DD-PBE0 predicts that a Se dopant on a Si site (SeSi) in silicon(IV) sulfide (SiS2) [P21/c] (site fraction 1/12) has a calculated widest band gap in the vicinity of the Fermi level of 3.231 eV and a calculated ε(lowest unoccupied) − ε(highest occupied) of 3.231 eV.
HSE06 hybrid DFT gives Zr substituting for In in chalcopyrite AgInS2 [I-42d] (1 in 8) (remark: doubtful: the moment doesn't fit the electron count, so bands are partly filled on this k-mesh) a calculated widest band gap in the vicinity of the Fermi level of 1.653 eV, a calculated ε(lowest unoccupied) − ε(highest occupied) of 0.000 eV, a net spin magnetization integrated over the cell of 0.750 μB and a largest atomic spin magnetic moment of 0.369 μB. In experiments on undoped AgInS2 (chalcopyrite, I-42d), the band gap is 1.87 eV (300 K).
DSH predicts that a neutral Bi vacancy in Cs5CuBi2 [R-3m] (32-atom cell) (remark: doubtful) has a calculated widest band gap in the vicinity of the Fermi level of 0.615 eV.
optB88-vdW gives a P dopant on a Se site (PSe) (site 1 of 2) in Pb3SSe2 [P-1] (site fraction 1/8) a calculated widest band gap in the vicinity of the Fermi level of 0.386 eV and a calculated ε(lowest unoccupied) − ε(highest occupied) of 0.000 eV.
DD-PBE0 predicts that a Sb dopant on a P site (SbP) (site 6 of 7) in In5Al3P7As [R3m] (site fraction 1/28) has a calculated widest band gap in the vicinity of the Fermi level of 1.141 eV and a calculated ε(lowest unoccupied) − ε(highest occupied) of 1.141 eV.
HSE06 hybrid DFT gives NaI3O8 [P-4] a calculated widest band gap in the vicinity of the Fermi level of 4.846 eV and a calculated ε(lowest unoccupied) − ε(highest occupied) of 4.846 eV.
DD-PBE0 predicts that P substituting for Se (site 2 of 3) in Ba2Se3S [P1] (1 in 18) has a calculated widest band gap in the vicinity of the Fermi level of 1.516 eV, a calculated ε(lowest unoccupied) − ε(highest occupied) of 1.516 eV, a net spin magnetization integrated over the cell of 1 μB and a largest atomic spin magnetic moment of 0.305 μB.
HSE06 hybrid DFT gives neutral Mg on the Zr site (MgZr) in MgZrRhIn [F-43m] (simulation box of 32 atoms) (remark: doubtful) a calculated widest band gap in the vicinity of the Fermi level of 0.426 eV and a net spin magnetization integrated over the cell of 2 μB.
LMBJ predicts that neutral interstitial S (S_{i}) in Mg3Zn5S8 [P3m1] (simulation box of 48 atoms) has a calculated widest band gap in the vicinity of the Fermi level of 3.118 eV and a calculated ε(lowest unoccupied) − ε(highest occupied) of 3.118 eV.
DSH gives N substituting for O (3-fold site) in SrMgS2O8 [R-3] (1 in 24) (remark: doubtful) a calculated widest band gap in the vicinity of the Fermi level of 6.007 eV.
r2SCAN meta-GGA predicts that Ag3VTe4 [Pmn21] has a calculated widest band gap in the vicinity of the Fermi level of 0.240 eV and a calculated ε(lowest unoccupied) − ε(highest occupied) of 0.240 eV.
DSH predicts that a Mo dopant on a Ti site (MoTi) in Ruddlesden–Popper Sr3Ti2O7 [I4/mmm] (site fraction 1/4) (remark: doubtful: the moment doesn't fit the electron count, so bands are partly filled on this k-mesh) has a calculated widest band gap in the vicinity of the Fermi level of 2.299 eV, a calculated ε(lowest unoccupied) − ε(highest occupied) of 0.000 eV, a net spin magnetization integrated over the cell of 1.5 μB and a largest atomic spin magnetic moment of 1.196 μB. In the lab, undoped Sr3Ti2O7 (I4/mmm) shows a band gap of 3.44 eV (powder, 295 K, diffuse reflectance).
DFT (PBEsol) predicts that YInAl2N4 [I-4] has a calculated widest band gap in the vicinity of the Fermi level of 1.790 eV and a calculated ε(lowest unoccupied) − ε(highest occupied) of 1.790 eV.
HSE06+D3(BJ) predicts that a Te dopant on a Br site (TeBr) in Sc2S2BrI [Pmm2] (site fraction 1/4) (remark: doubtful) has a calculated widest band gap in the vicinity of the Fermi level of 1.276 eV.
DD-RSH-CAM gives In5AlP6 [C2] a calculated widest band gap in the vicinity of the Fermi level of 1.747 eV and a calculated ε(lowest unoccupied) − ε(highest occupied) of 1.747 eV.